compound, symmetry, system, theory, remark, result, expt.
HgBe3Te4, I-42m, -, "r2SCAN, of the electrons alone", -, n 2.856; birefringence Δn 0.087, -
TlLaSiS4, P21, -, HSE06 hybrid DFT, -, theoretical smallest direct gap 3.59 eV; theoretical SOC-corrected band gap 3.48 eV, -
PdCuSn2, P-3m1, -, PET-OMat-S (machine-learned potential), -, enthalpy of formation -0.27 eV/atom, -
magnesium dichloride, P42/mnm, -, r2SCAN meta-GGA, -, enthalpy of formation -2.14 eV/atom, "MgCl2 (R-3m): formation enthalpy -641.4 kJ/mol (298 K, experimental value from the JANAF tables)"
Rb2SrBr4, C2, -, HSE06 hybrid DFT, -, theoretical E_g 5.20 eV, -
Zr2TiC3, P-3m1, -, DFT (PBEsol), -, theoretical E_g 0.00 eV, -
InB2N3, -, "V_N^× in a sheet, calculated in a cell of 24 atoms", HSE06@PBE, doubtful, electron affinity (EA) 2.90 eV, -
AgMgF3, R-3c, -, r2SCAN meta-GGA, -, density 5.27 g/cm³; signed distance to the hull of all other phases (positive above) -15 meV atom⁻¹; energy of cohesion 4.22 eV/atom, -
TiRuTe, F-43m, -, DFT (PBEsol), -, optical dielectric constant 19.05; lowest Γ-point optical vibrational wavenumber 209 cm^-1; highest zone-centre vibrational frequency including the LO shift 301 cm^-1; ⟨Z*⟩(Ru) -6.51 e; maximum refractive index n over all polarization directions 4.36, -
KNa3Br4, Pm-3m, -, PET-OMAD-S (machine-learned potential), -, bulk modulus 20 GPa, -
TcNiH2, R-3m, -, r2SCAN meta-GGA, -, enthalpy of formation 0.08 eV/atom, -
hexagonal close-packed metallic lead, -, -, r2SCAN meta-GGA, -, density 11.12 g/cm³; signed distance to the hull of all other phases (positive above) 16 meV atom⁻¹; energy of cohesion 2.80 eV/atom; total density of states (TDOS) at E_F 0.52 per eV per atom, "Pb (fc cubic, Fm-3m): density 11.3 g/cm³ (293 K); Pb (fcc, Fm-3m): cohesive energy 2.04 eV per atom"
Hf5ZnTe2, I4/mcm, -, r2SCAN+rVV10, -, net spin moment 0.00 μ_B/atom, -
cubic zirconium monoxide, -, -, r2SCAN+rVV10, -, volume 11.9 Å³ per atom, volume 12.33 Å³/atom (diffraction)
niobium trisulfide, P21/m, -, optB86b-vdW, -, volume 18.1 Å³ per atom, -
TiSiN, I-4m2, -, PET-OMAD-S (machine-learned potential), -, enthalpy of formation -0.74 eV/atom, -
Rb2PdAs2, Cmcm, -, HSE06 hybrid DFT, -, theoretical smallest direct gap 1.78 eV, -
CsKCl2, R-3m, -, DFT (PBE), -, density 2.65 g/cm³; signed distance to the hull of all other phases (positive above) 13 meV atom⁻¹; energy of cohesion 3.10 eV/atom, -
10^20.7 cm⁻³ Ge-doped AlSb from growth at 900 °C and anion share 0, -, -, r2SCAN, "in holes, at the solubility limit", log10 of the doping limit in cm⁻³ 20.43, -
Tl2BaI4, I4/mmm, -, r2SCAN+rVV10, -, minimum optical vibrational frequency -14 cm^-1; maximum vibrational wavenumber 110 cm^-1, -
LiPt2, Fd-3m, -, DFT (PBEsol), -, EPC constant λ 0.395; electron MFP at 300 K 8.357 nm, -
GaAl2PAs2, P3m1, -, PBEsol+D3(BJ), -, theoretical E_g 1.17 eV, -
Hf2SSe2Te, Pm, "2D form, N = 3 layers", PBE+D3(BJ), -, cleaving energy 0.43 J m-2, -
Ge2AsS2, C2/m, -, HSE06 hybrid DFT, -, theoretical E_g 1.36 eV, -
Fe2Sn, Fd-3m, -, DFT (PBE), -, density 8.60 g/cm³; energy of cohesion 4.17 eV/atom; total density of states (TDOS) at E_F 1.04 per eV per atom, -
Ta2RuAl, I4/mmm, -, DFT (PBEsol), -, wavenumber of the lowest-lying optical phonon at the Brillouin zone centre (negative if imaginary) 87.64 cm^-1, -
Mn5P2Te2, P-3m1, -, HSE06 hybrid DFT, -, largest atom-resolved magnetic moment 4.50 μB; magnetic polarization J 0.00 T, -
Ag2SnSe3, Cc, -, r2SCAN+rVV10, -, shear modulus G 9 GPa; Young's modulus E 26 GPa, -
chromium antimony trisulfide, Pnma, -, r2SCAN+rVV10, -, density 4.41 g/cm³; signed distance to the hull of all other phases (positive above) -22 meV atom⁻¹; energy of cohesion 3.87 eV/atom, -
bcc tantalum metal, -, -, DFT (PBEsol), -, density of electronic states g(E) within roughly 0.4 eV on either side of the Fermi level 1.261 states/eV per atom; modulus of rigidity (Hill average) 65.78 GPa; E_VRH 178.6 GPa; elastic stiffness coefficient c11 284.2 GPa; elastic stiffness coefficient c12 170.2 GPa; elastic stiffness coefficient c44 72.39 GPa, "shear modulus 69.2 GPa (bcc), Young's modulus 185 GPa (bcc, 293 K), C11 261 GPa (cubic, single crystal, 298 K, adiabatic), C12 158 GPa (bcc, single crystal), C44 82.5 GPa (at 25 °C, by ultrasonic pulse superposition, on a single crystal)"
CsRbTe2, P-6m2, -, r2SCAN meta-GGA, -, density 3.82 g/cm³; signed distance to the hull of all other phases (positive above) 32 meV atom⁻¹; energy of cohesion 2.51 eV/atom, -
PbIn2Zr2O4, P-3m1, "wavelength: 633, thickness: 10", "PBEsol, for the best-conducting or the mean polarisation", -, lowest plasmon energy (best-conducting or mean polarization) 4.25 eV, -